Crystal; Space group; Case; Functional; Volume per atom [Å³/atom]; measured
Ca2ZnN2; I4/mmm; -; PBEsol; 15.7; volume = 16.26 Å³/atom (diffraction)
monoclinic Ce2ZrO6; No. 11; -; r2SCAN; 12.7; -
rock-salt CsF; -; at 4 GPa; LDA; 22.7; CsF (Fm-3m) at ambient pressure: volume = 27.11 Å³/atom (diffraction)
cubic TbPt2Zn; No. 225; -; PBE; 18.4; -